compound  symmetry  theory  result  expt.
GeS2  Pna21  r2SCAN meta-GGA  ρ 3.16 g/cm³; energy of cohesion 3.63 eV/atom  GeS2 (orthorhombic, Fdd2): density 2.94 g/cm³ (287 K); GeS2 (phase not stated): cohesive energy 3.63 eV per atom (heats of formation)
KB2F7  C2  GGA-PBE  ρ 1.74 g/cm³; decomposition energy (negative if stable) 6 meV atom⁻¹; energy of cohesion 5.08 eV/atom  -
MgCa3Si2  Pmn21  r²SCAN+rVV10  ρ 2.22 g/cm³; decomposition energy (negative if stable) 26 meV atom⁻¹; energy of cohesion 3.52 eV/atom  -
trigonal Se  P3221  GGA-PBE  ρ 4.531 g/cm³; mean nearest-neighbour distance 2.407 Å; c-axis length 5.056 Å; average of the 2 shortest interatomic distances from the Se site 2.407 Å  density 4.82 g/cm³ (grey, 293 K), a = 4.368, c = 4.958 Å (trigonal chain structure, x-ray diffraction)
NbBr2F2  Immm  r²SCAN+rVV10  ρ 4.54 g/cm³; decomposition energy (negative if stable) -13 meV atom⁻¹; energy of cohesion 4.49 eV/atom  -
GeAs  R3m  r²SCAN+D4  ρ 5.02 g/cm³; decomposition energy (negative if stable) 164 meV atom⁻¹; density of states at the Fermi level 0.16 per eV per atom  GeAs (tetragonal high-pressure phase (distorted NaCl), quenched, I4mm): density 6.1 g/cm³ (X-ray density)
Pt3Cs2As4  Fmmm  r2SCAN meta-GGA  ρ 6.66 g/cm³; decomposition energy (negative if stable) 186 meV atom⁻¹; energy of cohesion 3.77 eV/atom; density of states at the Fermi level 0.47 per eV per atom  -
AgRbBr3  I4/mmm  HSEsol  ρ 4.75 g/cm³; decomposition energy (negative if stable) 12 meV atom⁻¹  -
CsCd2As4  I4/mmm  r2SCAN meta-GGA  ρ 5.29 g/cm³; density of states at the Fermi level 0.33 per eV per atom  -
SnPt3GdK  R3m  r2SCAN meta-GGA  ρ 12.23 g/cm³; energy of cohesion 4.87 eV/atom; density of states at the Fermi level 0.51 per eV per atom  -
KVB2O6  Cm  r2SCAN meta-GGA  ρ 2.67 g/cm³; energy of cohesion 6.02 eV/atom  -
pretulite (ScPO4)  -  r2SCAN meta-GGA  ρ 3.69 g/cm³; decomposition energy (negative if stable) -152 meV atom⁻¹; energy of cohesion 6.29 eV/atom  density 3.7 g/cm³ (tetragonal)
Mo2AlLiO8  P2  r2SCAN meta-GGA  ρ 4.81 g/cm³; decomposition energy (negative if stable) 32 meV atom⁻¹; energy of cohesion 5.65 eV/atom  Mo2AlLiO8 (P-1): density 3.81 g/cm³ (single crystal, X-ray density, X-ray diffraction)
AlLiCl4  I-4  r2SCAN meta-GGA  ρ 1.82 g/cm³; decomposition energy (negative if stable) -30 meV atom⁻¹; energy of cohesion 3.63 eV/atom  -
LiYF4  I41/a  r2SCAN meta-GGA  ρ 4.00 g/cm³; decomposition energy (negative if stable) -10 meV atom⁻¹; energy of cohesion 5.59 eV/atom  density 3.99 g/cm³ (tetragonal, single crystal, undoped)
TiBe2N2  P-3m1  r²SCAN+rVV10  ρ 4.13 g/cm³; energy of cohesion 5.74 eV/atom; density of states at the Fermi level 0.214 per eV per atom  -
AuCuY2  Fm-3m  GGA-PBE  ρ 8.136 g/cm³; mean nearest-neighbour distance 3.074 Å; unit cell dimension a 7.100 Å; average distance from Cu to its 8 nearest neighbors 3.074 Å; average distance from Au to its 8 nearest neighbors 3.074 Å  -
Pb4S3Br2  Cmcm  r²SCAN+rVV10  ρ 6.92 g/cm³; decomposition energy (negative if stable) 36 meV atom⁻¹; energy of cohesion 3.50 eV/atom  -
OsLaPO  P4/nmm  r2SCAN meta-GGA  ρ 8.92 g/cm³; decomposition energy (negative if stable) -98 meV atom⁻¹; energy of cohesion 6.66 eV/atom; density of states at the Fermi level 0.18 per eV per atom  -
CrP  Pnma  r2SCAN meta-GGA  ρ 4.95 g/cm³; decomposition energy (negative if stable) -108 meV atom⁻¹; energy of cohesion 4.01 eV/atom; density of states at the Fermi level 0.21 per eV per atom  density 5.49 g/cm³ (theoretical density)
GaZn2SbN4  I-4  GGA-PBEsol  ρ 6.34 g/cm³  -
YbP2O4Cl  Imma  r2SCAN meta-GGA  ρ 2.97 g/cm³; decomposition energy (negative if stable) 221 meV atom⁻¹; energy of cohesion 4.91 eV/atom; density of states at the Fermi level 0.38 per eV per atom  -
BaCsBr3  Pnma  r²SCAN+rVV10  ρ 4.32 g/cm³; decomposition energy (negative if stable) 30 meV atom⁻¹; energy of cohesion 3.82 eV/atom  BaCsBr3 (phase not stated): density 3.8 g/cm³ (single crystal, Eu-doped)
Al3NAs2  I-4m2  GGA-PBEsol  ρ 3.829 g/cm³; mean nearest-neighbour distance 2.213 Å; unit cell dimension a 3.743 Å; c-axis length 15.15 Å; average of the 4 shortest interatomic distances from the N site 2.031 Å  -
MoCa2O4  C2/m  r2SCAN meta-GGA  ρ 3.90 g/cm³; decomposition energy (negative if stable) 98 meV atom⁻¹; energy of cohesion 5.74 eV/atom  -
Cd2CuI5  P21/m  r²SCAN+rVV10  ρ 5.63 g/cm³; energy of cohesion 2.33 eV/atom  -
Al2Eu3P4  C2/c  r²SCAN+rVV10  ρ 5.04 g/cm³; energy of cohesion 4.42 eV/atom; density of states at the Fermi level 0.09 per eV per atom  Al2Eu3P4 (phase not stated): density 4.858 g/cm³ (single crystal, 200 K, X-ray density, X-ray diffraction)
In3Cu  P4/mmm  r2SCAN meta-GGA  ρ 7.89 g/cm³; decomposition energy (negative if stable) 116 meV atom⁻¹; energy of cohesion 2.72 eV/atom; density of states at the Fermi level 0.38 per eV per atom  -
Mn3TeCl4  P3m1  r²SCAN+U+rVV10  ρ 3.82 g/cm³; decomposition energy (negative if stable) 55 meV atom⁻¹  -
ZnCu4Rh  Cmmm  r2SCAN meta-GGA  ρ 9.61 g/cm³; decomposition energy (negative if stable) 33 meV atom⁻¹; energy of cohesion 3.86 eV/atom; density of states at the Fermi level 0.35 per eV per atom  -
Na3ScBr6  P21/c  r2SCAN meta-GGA  ρ 3.52 g/cm³; decomposition energy (negative if stable) 15 meV atom⁻¹; energy of cohesion 3.38 eV/atom  -
dimorphite (As4S3)  -  r²SCAN+D4  ρ 3.55 g/cm³; decomposition energy (negative if stable) 12 meV atom⁻¹  density 3.6 g/cm³ (dimorphite (II), synthetic)